Simulation summary

Q: What does r2SCAN+rVV10 give for TlPb₈O₄Br₉ (space group P4/n)?
A: The electrons per atom (filled shells, Pb 6p) is 1.1, the band centre from the valence band top (filled shells, Pb 6p) is -2.32 eV, the electrons per atom (filled shells, O 2p) is 4.9, the band centre from the valence band top (filled shells, O 2p) is -2.12 eV, the electrons per atom (filled shells, Br 4p) is 5.4 and the band centre from the valence band top (filled shells, Br 4p) is -1.52 eV.

Task: estimate the PET-MAD-S 1.6 (machine-learned potential) result for YGaN₂ (space group P4̄m2) (remark: without LO-TO splitting).
Answer: top optical phonon 615 cm⁻¹

Q: What does r2SCAN give for Sr₂Ag₃AuAl₄ (space group P4̄m2)?
A: The states at Fermi level with spin-orbit coupling is 0.44 per eV per atom.

Task: estimate the r2SCAN result for NaMgSb (space group F4̄3m).
Answer: net moment 0.00 μB per atom

Q: What does r2SCAN+D3(BJ) give for BiHBrI (space group P3m1)?
A: The volume is 25.9 Å³ per atom.

Q: What does r2SCAN give for SrCuNi₂F₈ (space group Cmmm)?
A: The volume is 13.1 Å³ per atom.

Q: What does r2SCAN+rVV10 with HSE06 band edges give for a N-for-Te substitution in ordered Hg₀.₁₂₅Cd₀.₈₇₅Te (space group F4̄3m) (atomic position 16e: 0.38, 0.38, 0.38)?
A: The transition level above valence band (0/-1) is 0.06 eV and the transition level below conduction band (0/-1) is 1.22 eV.

Q: What does SCAN+rVV10 give for C₃H₈ClNO₄ (space group P2₁/c) (at a pressure of 1 GPa)?
A: The volume is 8.2 Å³ per atom.
In the lab, C3H8ClNO4 (P21/c) at ambient pressure shows a volume of 9.71 Å³/atom (293 K, diffraction).

Q: What does r2SCAN with hybrid band edges give for amorphous Lu0.7Al0.3O1.5 on GaN (remark: a learned potential made the glass)?
A: The hole barrier is 1.20 eV.

Q: What does PBEsol give for WMo₂CrC₄ (space group Imm2) (ordered, space group Imm2, 44% unlike pairs)?
A: The density of states within about 0.4 eV of the Fermi level is 0.260 states/eV per atom and the energy relative to the Amm2 order is -0.037 meV/atom.

Task: estimate the r2SCAN result for ScTi₅Ga₆ (space group C2/m).
Answer: nearest neighbours (Ga–Ga) 2.74 Å, nearest neighbours (Ti–Ga) 2.78 Å and nearest neighbours (Sc–Ti) 2.83 Å

Task: estimate the r2SCAN result for Y₃Ag₂Au (space group P4/mmm).
Answer: reflectance (450 nm) 30 %, reflectance (550 nm) 39 %, reflectance (633 nm) 53 % and reflectance (650 nm) 56 %

Q: What does HSE06 give for silver tetrachlorogallate (space group I4̄)?
A: The theoretical least direct gap is 4.80 eV and the theoretical band gap with spin-orbit coupling is 4.71 eV.

Task: estimate the r2SCAN+rVV10 result for In₃SiF₇ (space group Cm).
Answer: energy above hull 32 meV/atom, cohesive energy 4.31 eV/atom and density 4.58 g/cm³

Q: What does r2SCAN give for La2Cu4InAl3 (space group P-4m2)?
A: The energy of formation is -0.39 eV per atom.

Q: What does HSE06 give for HfZrNb₂Ge₂ (space group I4mm)?
A: The lowest optical phonon at the zone centre (negative if imaginary) is 107.3 cm⁻¹.